hexagonal BeAuScS$_{3}$ (space group P6$_{3}$mc, No. 186), temperature: 300
functional: Boltzmann equation in PET-OMAD, on a structure that the potential relaxed and DFT didn't
off-diagonal fraction κ$_{OD}$/κ$_{L}$ at room temperature (phonon Boltzmann transport, MLFF): 1 %
4ph share of the total scattering rate of heat-carrying phonons at room temperature (phonon BTE with an ML potential): 10 %
thermal-conductivity-weighted median phonon mean free path at room temperature from the BTE with a machine-learning interatomic potential: 26.7 nm

rhombohedral sodium azide, under 6 GPa
functional: LDA
calculated bandgap: 3.56 eV

Li2AuTe2 (space group #164)
functional: r2SCAN+rVV10
crystallographic density D$_{x}$: 6.68 g/cm3
energy relative to the most stable decomposition products: 294 meV per atom
atomization energy per atom: 2.86 eV/atom
DOS at E$_{F}$: 0.74 per eV per atom

Pb3CdTe4 (space group Pm-3m)
functional: r2SCAN+rVV10
atomic volume: 32.5 Å³/atom

zinc selenide
functional: PBEsol
remark: without LO-TO splitting
highest Γ-point phonon frequency: 210 1/cm
measured: highest zone-centre phonon 207 cm⁻¹ (zincblende, Raman scattering)

β-MgPd$_{3}$ (space group Pm$\bar{3}$m, No. 221)
functional: r²SCAN
density of states within about 0.2 eV of the Fermi energy: 0.876 states/eV per atom
average electron speed at the Fermi level: 3.313 10⁵ m/s
orientationally averaged unscreened plasma frequency: 6.043 eV
⟨ρλ⟩ (orientational average): 8.413 10⁻¹⁶ Ω m²

tetragonal InBN$_{2}$ (space group P$\bar{4}$m2, No. 115), biaxially strained by -0.5% in the (110) plane
functional: PBEsol on HSE06 bands + SOC
isotropically averaged electron mobility μ$_{e}$ at room temperature: 677.4 cm² V⁻¹ s⁻¹
electron mobility at room temperature averaged over directions in the strained plane: 676.9 cm² V⁻¹ s⁻¹
electron mobility perpendicular to the strained plane at room temperature: 678.3 cm² V⁻¹ s⁻¹
300 K hole mobility μ$_{p}$, avg. over crystal directions: 101.1 cm² V⁻¹ s⁻¹
in-plane averaged hole mobility μ$_{h}$ (strained plane, T = 300 K): 106.1 cm² V⁻¹ s⁻¹
mobility of holes along the normal to the strained plane at room temperature: 91.09 cm² V⁻¹ s⁻¹

SbVSe$_{4}$, two-dimensional crystal, +0.8% in-plane uniaxial strain perpendicular to the shortest lattice vector
functional: HSEsol
remark: doubtful: this k-mesh is coarse for a metal
E$_{vac}$ − E$_{F}$: 5.82 eV

tetragonal ammonium tetrafluorogallate (space group I4/mcm, No. 140)
functional: HSE06+D3
atomic volume: 8.8 Å³/atom

hexagonal LiBeSb (space group P6$_{3}$mc, No. 186)
functional: PBEsol
magnetic moment per atom: 0.00 Bohr magnetons per atom

tetragonal platinum(II) sulfide (space group P4$_{2}$/mmc, No. 131), uniaxially strained by +3% along [001]
functional: PBEsol
atomic volume: 18.3 Å³/atom
measured: unstrained PtS (P42/mmc): volume 18.36 Å³/atom (diffraction)

orthorhombic Rb$_{4}$Tl$_{3}$In$_{3}$ (space group Imm2, No. 44)
functional: r2SCAN+rVV10
magnetic moment per atom: 0.00 Bohr magnetons per atom

monoclinic Th$_{2}$ZrO$_{6}$ (space group Cm, No. 8)
functional: HSE06
magnetic moment per atom: 0.00 Bohr magnetons per atom

Al2AsSb (space group P-4m2), +0.75% biaxial strain in the (001) plane
functional: PBEsol
atomic volume: 26.1 Å³/atom

tetragonal HfZrTc (space group I4mm, No. 107)
functional: r²SCAN
atomic volume: 19.5 Å³/atom

CuAu-ordered GaAlN2 (space group P-4m2)
functional: PBE
remark: doubtful: it includes the strain energy of another functional's geometry
ΔE$_{f}$: -0.95 eV/atom

DyI3 (space group C2/m)
functional: HSE06
remark: 4f levels left out
calculated bandgap: 3.49 eV

cubic Cs$_{2}$KLuCl$_{6}$ (space group Fm$\bar{3}$m, No. 225)
functional: r2SCAN+rVV10, harmonic
lowest cell-doubling phonon frequency (r2SCAN, negative if imaginary): -35 1/cm
r2SCAN frequency of the highest-lying Γ phonon before the LO-TO correction: 302 1/cm
maximum phonon frequency (dispersion-corrected r2SCAN): 311 1/cm
largest imaginary phonon frequency from dispersion-corrected r2SCAN (given as negative, 0 if none): -37 1/cm
lowest zone-center optical phonon frequency (dispersion-corrected r2SCAN, negative if imaginary): -37 1/cm
wavenumber of the octahedral tilting phonon from r2SCAN with van der Waals interactions (negative when imaginary): -36.9 1/cm

orthorhombic NaMn$_{2}$O$_{4}$ (space group Imma, No. 74)
functional: r2SCAN+U
remark: the magnetic order is undecided
largest local moment: 3.44 Bohr magnetons
saturation magnetic polarisation J$_{s}$: 1.04 T
energy of the lowest non-ferromagnetic order relative to the ferromagnetic state: 1 meV per magnetic atom

BaSnS3 (space group Pnma)
functional: r2SCAN+rVV10
crystallographic density D$_{x}$: 4.79 g/cm3
energy relative to the most stable decomposition products: -18 meV per atom
atomization energy per atom: 4.36 eV/atom
measured: BaSnS3 (monoclinic): density 4.14 g/cm³ (experimental)

tetragonal Bi$_{2}$Te (space group P4/nmm, No. 129)
functional: r2SCAN+D4
magnetic moment per atom: 0.00 Bohr magnetons per atom

KCuF4 (space group P21/m)
functional: r²SCAN
crystallographic density D$_{x}$: 3.50 g/cm3
atomization energy per atom: 3.54 eV/atom

Ac3Cu2Ge4 (space group C2/m)
functional: r²SCAN
transport spin polarization (negative if minority spins dominate): 0.0 %
minimum plasma frequency over all directions: 1.45 eV
intraband plasma frequency maximised over crystal directions: 3.28 eV
resistivity–MFP product: 31.2 10⁻¹⁶ Ω m²
(ρλ)_min (best transport axis): 21.1 10⁻¹⁶ Ω m²
resistivity–mean free path product along the least favorable axis: 79.1 10⁻¹⁶ Ω m²

tetragonal LiCuIn$_{2}$S$_{4}$ (space group I$\bar{4}$, No. 82)
functional: r²SCAN
atomic volume: 21.9 Å³/atom